When VO (Fm-3m, 8 atoms per cell, diffraction) is measured, the volume of the conventional unit cell is 68.57 Å³, or 8.57 Å³ per atom.